HSE06 hybrid DFT run on IrSrRbH₆ (F4̄3m) finished: computed Eg (direct) = 4.48 eV, computed SOC-corrected band gap = 4.06 eV, computed smallest direct gap including spin–orbit coupling (SOC) = 4.17 eV
HSE06 hybrid DFT run on ScLu₂LaBa₃O₉ (I4mm) finished: computed Eg (direct) = 3.85 eV
HSE06 hybrid DFT run on TcVSe₄ (Cm) finished: computed Eg (direct) = 0.23 eV, computed SOC-corrected band gap = 0.00 eV
r2SCAN+rVV10 run on VSBr (P2₁/m) finished: computed Eg (direct) = 0.62 eV
HSE06 hybrid DFT run on Al₂MnTe₄ (Fd3̄m) finished: computed Eg (direct) = 1.21 eV, computed SOC-corrected band gap = 0.83 eV
HSE06 hybrid DFT run on GaAl3N4 (Pmn21) finished: computed Eg (direct) = 5.00 eV; vs observed: GaAl3N4 (alloy, P63mc): band gap = 5.2 eV (film, doped, 295 K, photoluminescence)
HSE06 hybrid DFT run on alpha-P₃N₅ (C2/c) finished: computed Eg (direct) = 5.33 eV, computed SOC-corrected band gap = 5.06 eV; vs observed: P3N5 (amorphous): optical gap = 5.1 eV (film, approximate value)
HSE06 hybrid DFT run on CsKUCl6 (P-31c) finished: computed Eg (direct) = 3.33 eV
HSE06 hybrid DFT run on AlCuGeS₄ (I4̄) finished: computed Eg (direct) = 3.09 eV
r2SCAN0 run on Ga₅Y₃O₁₂ garnet finished: computed Eg (direct) = 6.67 eV, density = 5.89 g/cm^3, energy relative to the most stable decomposition products = -49 meV atom⁻¹; vs observed: optical gap = 5.5 eV (295 K, absorption onset), density = 5.794 g/cm³ (cubic)
HSE06 hybrid DFT run on Cs₂SiF₆ (Fm3̄m) finished: computed Eg (direct) = 9.56 eV
HSE06 hybrid DFT run on RhSr₂As (P2₁/m) finished: computed Eg (direct) = 0.34 eV, computed SOC-corrected band gap = 0.19 eV, computed smallest direct gap including spin–orbit coupling (SOC) = 0.32 eV
HSE06 hybrid DFT run on Mg₂K₃F₇ (I4/mmm) finished: computed Eg (direct) = 9.32 eV
HSE06 hybrid DFT run on CuCoP₂O₈ (P2₁/m) finished: computed Eg (direct) = 1.37 eV
HSE06 hybrid DFT run on K₃MoP₂O₈ (P3̄m1) finished: computed Eg (direct) = 3.86 eV
HSE06 hybrid DFT run on GaPTeS3 (P1) finished: computed Eg (direct) = 2.54 eV, computed SOC-corrected band gap = 2.18 eV, computed smallest direct gap including spin–orbit coupling (SOC) = 2.53 eV
r2SCAN meta-GGA run on Al₂Ca₅Si₂N₈ (Pbcn) finished: computed Eg (direct) = 3.21 eV
HSE06 hybrid DFT run on C21H14N2O (P21) finished: computed Eg (direct) = 3.23 eV, computed SOC-corrected band gap = 3.21 eV
HSE06 hybrid DFT run on Ba3InAl2O8 (C2/m) finished: computed Eg (direct) = 2.42 eV
r2SCAN+rVV10 run on RhPS₄ (P1̄) finished: computed Eg (direct) = 1.42 eV
HSE06 hybrid DFT run on ReK₃O₄ (I4̄2m) finished: computed Eg (direct) = 3.47 eV, computed SOC-corrected band gap = 3.40 eV, computed smallest direct gap including spin–orbit coupling (SOC) = 3.47 eV
HSE06 hybrid DFT run on C13H8Cl2N6O2 (P-1) finished: computed Eg (direct) = 2.69 eV, computed SOC-corrected band gap = 2.66 eV
r2SCAN+rVV10 run on YLa₂K₃S₆ (C2/m) finished: computed Eg (direct) = 3.04 eV
r2SCAN+rVV10 run on Tl2TiI4Cl2 (C2/m) finished: computed Eg (direct) = 1.17 eV, computed SOC-corrected band gap = 0.96 eV
HSE06 hybrid DFT run on Mo₂GaCuO₈ (C2/c) finished: computed Eg (direct) = 1.45 eV, computed SOC-corrected band gap = 1.21 eV
r2SCANh run on mullite-type Ga₄Bi₂O₉ finished: computed Eg (direct) = 4.23 eV; vs observed: band gap = 2.75 eV (powder)
HSE06 hybrid DFT run on TaBiLi₂O₆ (R3) finished: computed Eg (direct) = 3.28 eV, computed SOC-corrected band gap = 3.14 eV
HSE06 hybrid DFT run on IrLi₃H₆ (Pnma) finished: computed Eg (direct) = 4.41 eV, computed SOC-corrected band gap = 4.09 eV, computed smallest direct gap including spin–orbit coupling (SOC) = 4.22 eV
HSE06 hybrid DFT run on Ba₂Te₃ (P1̄) finished: computed Eg (direct) = 1.45 eV, computed SOC-corrected band gap = 1.41 eV, computed smallest direct gap including spin–orbit coupling (SOC) = 1.41 eV
HSE06 hybrid DFT run on C₁₅H₁₉NO (P1̄) finished: computed Eg (direct) = 3.55 eV, computed SOC-corrected band gap = 3.36 eV
HSE06 hybrid DFT run on AlSb finished: computed Eg (direct) = 2.25 eV, density = 4.20 g/cm^3, energy relative to the most stable decomposition products = -289 meV atom⁻¹; vs observed: smallest direct gap = 2.32 eV (zincblende, 77 K, optical), density = 4.23 g/cm³ (zincblende)
HSE06 hybrid DFT run on TiRb₂CsF₇ (P4/mbm) finished: computed Eg (direct) = 5.02 eV, computed SOC-corrected band gap = 5.01 eV